We ran r2SCAN+rVV10 with HSE06 band edges on cubic BaTe(100) covered by tetragonal Ba2HfS4(001) and found that its ΔEv (Ba2HfS4 relative to BaTe) is -1.01 eV and its ΔEc (Ba2HfS4 relative to BaTe) is -1.43 eV.
We ran r²SCAN on CuTa2O6 (Pmmm) and found that its E_hull is 5 meV atom⁻¹, its energy of cohesion is 6.66 eV/atom, its crystallographic density Dx is 8.15 g/cm^3, its formation energy E_f calculated with spin–orbit coupling (SOC) is -2.566 eV/atom and its cohesive energy Ec including the spin-orbit interaction is 6.56 eV/atom.
We ran r²SCAN on Ti2NiPdSn2 (Pm) and found that its stiffness matrix element C46 is 4.5 GPa.
We ran HSE06 + spin-orbit coupling on holes in BiTaF8 (P21/m) (remark: The holes are so heavy that they may hop rather than move in bands, which the calculation assumes) and found that its maximum PF/τ at 300 K is 9.1 ×10¹⁰ W/(m K² s), its maximum PF/τ at 600 K is 18 ×10¹⁰ W/(m K² s) and its maximum PF/τ at 900 K is 24 ×10¹⁰ W/(m K² s).
We ran r²SCAN on rock-salt LuS and found that its 450 nm reflectance is 46 %, its 550 nm reflectance is 78 %, its 633 nm reflectance is 87 % and its 650 nm reflectance is 88 %.
We ran r2SCAN+rVV10 on Y6GeBi2Te3 (C2/m) and found that its Y-4d N(EF) per eV per Y atom is 0.55, its Ge-4s N(EF) per eV per Ge atom is 0.002, its Ge-4p N(EF) per eV per Ge atom is 0.067, its Bi-6s N(EF) per eV per Bi atom is 0.003, its Bi-6p N(EF) per eV per Bi atom is 0.092 and its Te-5s N(EF) per eV per Te atom is 0.003.
When AlB2-type ScB2 is calculated with r²SCAN, the average volume per atom is 10 A^3/atom. Measurements on it find a volume of 10.08 Å³/atom (diffraction).
We ran PBEsol on Ta2Mn4GeSi (P4/mmm) (using the V2Mn4GeSi cell parameters) and found that its mean density of states in a window of roughly ±0.2 eV centred on EF is 0.811 states/eV per atom, its Voigt–Reuss–Hill shear modulus is 153.0 GPa, its polycrystalline Young's modulus (Hill) is 405.2 GPa, its single-crystal elastic constant C11 is 586.7 GPa, its single-crystal elastic constant C12 is 269.4 GPa and its single-crystal elastic constant C13 is 277.6 GPa.
When MoS2 (P-6m2) is calculated with r2SCAN+rVV10, the E_hull is 25 meV atom⁻¹, the energy of cohesion is 5.02 eV/atom and the crystallographic density Dx is 4.48 g/cm^3. When MoS2 (P63/mmc) is measured, the cohesive energy is 5.13 eV per atom (heats of formation). When MoS2 (hexagonal, P63/mmc) is measured, the density is 5060 kg/m³ (298 K).
When Gd3Ni13B2 (P6/mmm) is calculated with r²SCAN, the average volume per atom is 13 A^3/atom.
We ran r2SCAN+rVV10 with HSE06 band edges on a Sn vacancy in 2H-SnS2 (P-3m1) and found that its emission FWHM at 300 K for hole capture in charge state +1 is 0.41 eV.
We ran r²SCAN on MoO3 (Pc) (remark: signs depend on the cell's orientation) and found that its piezoelectric charge coefficient d31 is 88.6 pC/N, its piezoelectric charge coefficient d32 is 67.2 pC/N, its piezoelectric charge coefficient d33 is -166 pC/N and its piezoelectric charge coefficient d35 is -31.7 pC/N.